| crystal | symmetry | method | result | observed |
|---|---|---|---|---|
| Sr5P8 | C2/m | r²SCAN+rVV10 | elastic constant (C44) 37.2 GPa; elastic constant (C55) 41.2 GPa; elastic constant (C66) 35.2 GPa; elastic constant (C15) -6.2 GPa; elastic constant (C25) 12.0 GPa; elastic constant (C35) 0.9 GPa | - |
| C₂H₄CuN₈O₂ | P1̄, #2 | r²SCAN+rVV10 | elastic constant (C11) 63.3 GPa; elastic constant (C12) 27.6 GPa; elastic constant (C13) 33.5 GPa; elastic constant (C22) 98.6 GPa; elastic constant (C23) 46.3 GPa; elastic constant (C33) 59.1 GPa | - |
| HoVO4 | I41/amd | r2SCAN | elastic constant (C11) 269 GPa; elastic constant (C12) 52.8 GPa; elastic constant (C13) 92.1 GPa; elastic constant (C33) 334 GPa; elastic constant (C44) 50.7 GPa; elastic constant (C66) 19.6 GPa | C11 = 246.4 GPa, C33 = 310.5 GPa, C44 = 48.5 GPa, C66 = 16.07 GPa |
| ScFe₄B₂ | Cmmm, #65 | r2SCAN | elastic constant (C11) 265 GPa; elastic constant (C12) 78.1 GPa; elastic constant (C13) 185 GPa; elastic constant (C22) 375 GPa; elastic constant (C23) 78.4 GPa; elastic constant (C33) 198 GPa | - |
| Sc₃N₂ | P3̄m1, #164 | r2SCAN | elastic constant (C11) 309 GPa; elastic constant (C12) 74.5 GPa; elastic constant (C13) 44.4 GPa; elastic constant (C33) 241 GPa; elastic constant (C44) 45.2 GPa; elastic constant (C14) -11.8 GPa | - |
| CaMg5Rh2 | Immm | r2SCAN | elastic constant (C44) 9.7 GPa; elastic constant (C55) 32.3 GPa; elastic constant (C66) 36.7 GPa | - |
| AlB₁₂C₂ | Cm, #8 | r²SCAN and HSE06 | elastic constant (C44) 225 GPa; elastic constant (C55) 204 GPa; elastic constant (C66) 183 GPa; elastic constant (C15) 4.6 GPa; elastic constant (C25) 14.1 GPa; elastic constant (C35) 58.6 GPa | - |
| MgCoFe₄O₈ | R3m, #160 | r²SCAN+U and HSE06 | elastic constant (C11) 301 GPa; elastic constant (C12) 132 GPa; elastic constant (C13) 118 GPa; elastic constant (C33) 301 GPa; elastic constant (C44) 65.8 GPa; elastic constant (C14) 18.4 GPa | - |
| Cu₂In₂TeS₃ | C2, #5 | r2SCAN | elastic constant (C44) 35.2 GPa; elastic constant (C55) 23.0 GPa; elastic constant (C66) 35.8 GPa; elastic constant (C15) -9.7 GPa; elastic constant (C25) 0.8 GPa; elastic constant (C35) 11.4 GPa | - |
| NaAg₄F₅ | I4/m, #87 | r2SCAN | elastic constant (C16) -0.4 GPa | - |
| Zn₃In₂Se₆ | R3, #146 | r²SCAN+rVV10 | elastic constant (C15) -0.6 GPa | - |
| Zn₃Mo₂O₉ | P2₁/m, #11 | r2SCAN | elastic constant (C11) 91.0 GPa; elastic constant (C12) 38.0 GPa; elastic constant (C13) 23.3 GPa; elastic constant (C22) 128 GPa; elastic constant (C23) 35.6 GPa; elastic constant (C33) 69.7 GPa | - |
| AgCuHgSnSe₄ | I4̄, #82 | r²SCAN+rVV10 | elastic constant (C16) 0.0 GPa | - |
| C10H10N2O3 | P-1 | r²SCAN+rVV10 | elastic constant (C24) 2.9 GPa; elastic constant (C25) -2.4 GPa; elastic constant (C26) 0.2 GPa; elastic constant (C34) 19.5 GPa; elastic constant (C35) 7.0 GPa; elastic constant (C36) 2.0 GPa | - |
| Y₁₀Sn₃As₃ | P6̄2m, #189 | r2SCAN | elastic constant (C11) 145 GPa; elastic constant (C12) 49.7 GPa; elastic constant (C13) 35.2 GPa; elastic constant (C33) 114 GPa; elastic constant (C44) 44.7 GPa | - |
| C₂₆H₄₂N₄ | P1̄, #2 | r²SCAN+rVV10 | elastic constant (C44) 5.3 GPa; elastic constant (C55) 6.2 GPa; elastic constant (C66) 7.0 GPa; elastic constant (C14) 0.9 GPa; elastic constant (C15) 0.5 GPa; elastic constant (C16) 0.5 GPa | - |
| Ir2PtGe4 | C2/m | r2SCAN | elastic constant (C11) 200 GPa; elastic constant (C12) 91.3 GPa; elastic constant (C13) 77.8 GPa; elastic constant (C22) 200 GPa; elastic constant (C23) 120 GPa; elastic constant (C33) 271 GPa | - |
| MgFeInO₄ | Imma, #74 | r²SCAN+U | elastic constant (C11) 260 GPa; elastic constant (C12) 102 GPa; elastic constant (C13) 124 GPa; elastic constant (C22) 288 GPa; elastic constant (C23) 133 GPa; elastic constant (C33) 252 GPa | - |
| Sc3Te2 | Pnma | r2SCAN | elastic constant (C11) 136 GPa; elastic constant (C12) 48.2 GPa; elastic constant (C13) 45.3 GPa; elastic constant (C22) 125 GPa; elastic constant (C23) 50.8 GPa; elastic constant (C33) 123 GPa | - |
| HfGe₂O₆ | C2/c, #15 | r2SCAN | elastic constant (C46) -6.2 GPa | - |
| TiFeSi₂ | Pbam, #55 | r2SCAN | elastic constant (C11) 308 GPa; elastic constant (C12) 79.5 GPa; elastic constant (C13) 69.1 GPa; elastic constant (C22) 336 GPa; elastic constant (C23) 104 GPa; elastic constant (C33) 350 GPa | - |
| Sr₄Pd₂In₃ | C2/m, #12 | r2SCAN | elastic constant (C46) -6.4 GPa | - |
| SrCu₃Ga₂ | Cmcm, #63 | r2SCAN | elastic constant (C11) 113 GPa; elastic constant (C12) 54.0 GPa; elastic constant (C13) 42.6 GPa; elastic constant (C22) 126 GPa; elastic constant (C23) 66.4 GPa; elastic constant (C33) 135 GPa | - |
| MgTi2O5 | P21 | r2SCAN | elastic constant (C11) 287 GPa; elastic constant (C12) 91.1 GPa; elastic constant (C13) 159 GPa; elastic constant (C22) 269 GPa; elastic constant (C23) 111 GPa; elastic constant (C33) 302 GPa | - |